KAlO2 in I-42d by DFT-r2SCAN → formation enthalpy -2.81 eV per atom; vs lab value: KAlO2 (Pbca): formation enthalpy -1141 kJ/mol (298 K)
LiCaCu2As2 in P-3m1, #164 by DFT-r2SCAN → net magnetization 0.00 μB/atom
germanium selenide, freestanding sheet, both in-plane lattice constants changed by +3% by HSE06@PBE → calculated direct band gap 1.518 eV
LiC in Immm, #71, at a pressure of 4 GPa by DFT-r2SCAN → unit cell dimension a 3.482 Å, cell parameter along the b axis 4.738 Å, ρ 1.475 g/cm3, average distance from each atom to its closest neighbor 1.692 Å, shortest C nearest-neighbour distance 1.248 Å, distance from carbon to the furthest atom in its first coordination sphere 1.248 Å; vs lab value: LiC (orthorhombic, Immm) at ambient pressure: density 1.3 g/cm³; LiC (Immm): a = 3.652, b = 4.831, c = 5.434 Å (diffraction, on the paper's own axes)
SrGaSi in Pmmm by DFT-r2SCAN → ρ 4.30 g/cm3, energy above the convex hull of competing phases -6 meV/atom, E_coh 3.65 eV per atom, density of states at the Fermi energy 0.33 per eV per atom
Li3Rh2In3 in I-42d by DFT-r2SCAN → ρ 7.27 g/cm3, E_coh 3.31 eV per atom, density of states at the Fermi energy 0.42 per eV per atom
Cs5InS4 in I-4, #82 by r2SCAN+rVV10 → average volume per atom 39.7 Å³/atom
Mn2As in P4/nmm by DFT-HSE06 → calculated energy band gap 0.00 eV
nickel monoboride in Pbca, #61 by DFT-r2SCAN → ρ 7.17 g/cm3, energy above the convex hull of competing phases 188 meV/atom, E_coh 5.48 eV per atom, density of states at the Fermi energy 0.41 per eV per atom; vs lab value: NiB (CrB type, Cmcm): density 7.13 g/cm³
wurtzite silicon carbide by DFT-PBE → calculated energy band gap 2.30 eV; vs lab value: band gap 3.33 eV (2H, indirect)
hexagonal niobium diboride by MACE-MPA-0 (machine-learned potential) → average volume per atom 9.5 Å³/atom
RaNpO3 in Imma, #74 by DFT-PBE → formation enthalpy -2.90 eV per atom